We ran r²SCAN on tetragonal Pt₃Al (space group P4/mbm) and found that its formation energy is -0.7 eV per atom. Experimentally, it has a formation enthalpy of -280 kJ/mol (quoted from the de Boer 1988 and Pretorius 1991 compilations).